Simulation summary

C4H5BrClN3 (P-1) by r2SCAN+rVV10 (remark: doubtful) => orientationally averaged effective hole mass (harmonic average) 1.560 m0
IrGaS (Pmn21) by GGA-PBEsol => orientationally averaged effective hole mass (harmonic average) 0.303 m0, VRH shear modulus G 90.03 GPa, polycrystalline Young's modulus (Hill) 225.8 GPa, Poisson's ratio (Voigt–Reuss–Hill average) 0.254, polycrystalline longitudinal sound velocity 5.170 km/s
ZnSiN2 (I-42d) by r²SCAN => orientationally averaged effective hole mass (harmonic average) 1.181 m0
K2Sn2Se5S (P1) by r²SCAN => orientationally averaged effective hole mass (harmonic average) 1.354 m0, maximum phonon frequency at Γ (simulation cell) 347.0 cm⁻¹, excess enthalpy over a mechanical mixture of P-1 KSnS3 and P-1 KSnSe3 9.389 meV atom⁻¹
Cd2SnO4 (C2/m) by r²SCAN => orientationally averaged effective hole mass (harmonic average) 1.537 m0
TlBa2IO6 (R-3) by MS-PBEl => orientationally averaged effective hole mass (harmonic average) 1.253 m0
ordered WSe1.5Te0.5 (P2/m), 2D sheet, 2 layers thick by r2SCAN+D3(BJ)-ATM => orientationally averaged effective hole mass (harmonic average) 1.067 m0
calcium chromate(VI) (CaCrO4) (Imma) by LAK => orientationally averaged effective hole mass (harmonic average) 2.620 m0
TlY2RbSe4 (P-6m2) by GGA-PBEsol => orientationally averaged effective hole mass (harmonic average) 0.599 m0
3R-molybdenum(IV) sulfide by r2SCAN+rVV10 => orientationally averaged effective hole mass (harmonic average) 0.767 m0 [experiment: MoS2 (2H, P63/mmc): hole mass 0.8 m_e (in the basal plane, 20 K, ARPES)]
Mg2GeO4 (I-42d) by r2SCAN+D3(BJ)-ATM (remark: doubtful) => orientationally averaged effective hole mass (harmonic average) 3.227 m0
C24H16F4I2N2 (P-1) by MS-PBEl => orientationally averaged effective hole mass (harmonic average) 2.981 m0
Pd2La2O7 (Fd-3m) by r²SCAN => orientationally averaged effective hole mass (harmonic average) 1.754 m0
Cd3GeS3Te (Amm2), (001) in-plane biaxial strain of -1.5% by GLLB-SC => orientationally averaged effective hole mass (harmonic average) 0.659 m0
HgCaSrP2 (Cmc21) by GGA-PBEsol => orientationally averaged effective hole mass (harmonic average) 0.210 m0, VRH shear modulus G 32.50 GPa, polycrystalline Young's modulus (Hill) 80.63 GPa, Poisson's ratio (Voigt–Reuss–Hill average) 0.241, polycrystalline longitudinal sound velocity 4.196 km/s
ordered Mg0.5Hg0.5S (P3m1) by PBEsol+D3(BJ) => orientationally averaged effective hole mass (harmonic average) 0.333 m0
Au2SrBa4O8 (I4/mmm) by r²SCAN => orientationally averaged effective hole mass (harmonic average) 1.992 m0
Al2B4N5P (R3) by DFT-LDA => orientationally averaged effective hole mass (harmonic average) 1.320 m0
Ca2SCl2 (P-3m1) by vdW-DF3-opt2 => orientationally averaged effective hole mass (harmonic average) 0.961 m0
lead zirconium oxide (PbZrO3) (P4mm) by rSCAN => orientationally averaged effective hole mass (harmonic average) 0.599 m0
SnBeSeTe (P63mc) by DFT-LDA (remark: doubtful: the gap is so narrow that the bands may be inverted) => orientationally averaged effective hole mass (harmonic average) 0.324 m0
SnBeLi2Se4 (I-4), under 1.5 GPa pressure by rev-vdW-DF2 => orientationally averaged effective hole mass (harmonic average) 0.523 m0
Au2Ba4AsP (P2/m) by GGA-PBEsol (remark: doubtful) => orientationally averaged effective hole mass (harmonic average) 0.775 m0
Ga2ScBN4 (R3m) by GGA-PBEsol => orientationally averaged effective hole mass (harmonic average) 0.662 m0
alpha-cristobalite silicon dioxide (P41212), under +2.25% shear between [001] and [100] by TPSS => orientationally averaged effective hole mass (harmonic average) 1.708 m0
BeCa3N2O (P4/mmm) by TM => orientationally averaged effective hole mass (harmonic average) 0.738 m0
MgSc2ZrO6 (R3) by SCAN (remark: doubtful) => orientationally averaged effective hole mass (harmonic average) 2.921 m0
AuKRbP (P21/m) by r²SCAN => orientationally averaged effective hole mass (harmonic average) 1.641 m0
ZnCdMgSe3 (P63mc), under 6 GPa pressure by GGA-PBEsol => orientationally averaged effective hole mass (harmonic average) 0.348 m0, median optical transition energy 5.548 eV
FeLiBr2I2 (C2), (001) in-plane biaxial strain of +0.75% by GGA-PBEsol (remark: doubtful) => orientationally averaged effective hole mass (harmonic average) 1.584 m0
Cd2Mg2S3Te (P3m1) by r2SCAN+D3(BJ) => orientationally averaged effective hole mass (harmonic average) 0.366 m0
Ga2AlBN4 (P-6m2) by r²SCAN => orientationally averaged effective hole mass (harmonic average) 0.450 m0